1. Co3Cu (space group P-6m2): MEAM (force field) volume per atom 11.3 Å³ per atom
2. antiperovskite Y3AlC: DFT-HSE06 volume per atom 23.3 Å³ per atom
3. LaCuTeS (space group P21/c): r2SCAN+rVV10 volume per atom 23.4 Å³ per atom [experiment: volume = 23.46 Å³/atom (153 K, diffraction)]
4. PuRuB4 (space group Cmmm): DFT-r2SCAN volume per atom 10.3 Å³ per atom
5. Ge3H12GaN (space group R3m): PET-MAD-S 1.6+D3(BJ) (machine-learned potential) volume per atom 13.0 Å³ per atom
6. CuCd2(PO4)2 (space group P-1): DFT-r2SCAN volume per atom 12.6 Å³ per atom [experiment: volume = 12.51 Å³/atom (295 K, diffraction)]
7. LiScPd2 (space group P4/mmm): DFT (LDA) volume per atom 14.5 Å³ per atom
8. rock-salt NbC (space group Fm-3m): HISS volume per atom 10.9 Å³ per atom [experiment: volume = 11.16 Å³/atom (diffraction)]
9. Zr2SSeTe2 (space group P3m1): HSE06+D3(BJ) volume per atom 25.3 Å³ per atom
10. Ti3Ni4Ge4 (space group Immm): DFT-r2SCAN volume per atom 13.7 Å³ per atom
11. BaCaAu2P2 (space group P-3m1): PET-OMAD-S (machine-learned potential) volume per atom 22.4 Å³ per atom
12. Ni0.5Zn0.5TiO3 (space group R-3), random alloy: r2SCAN+U volume per atom 10.2 Å³ per atom
13. CrB-type zirconium monosilicide, -2% uniaxial strain along [001]: PET-OMat-S (machine-learned potential) volume per atom 17.6 Å³ per atom [experiment: unstrained ZrSi (Cmcm): volume = 17.49 Å³/atom (diffraction)]
14. LiSr2NS (space group P4/mmm): DFT-PBEsol volume per atom 20.1 Å³ per atom
15. WTiC2 (space group P-6): optB86b-vdW volume per atom 11.2 Å³ per atom
16. 3R-zirconium(II) chloride (space group R3m): DFT-PBEsol volume per atom 22.5 Å³ per atom [experiment: volume = 21.33 Å³/atom (diffraction)]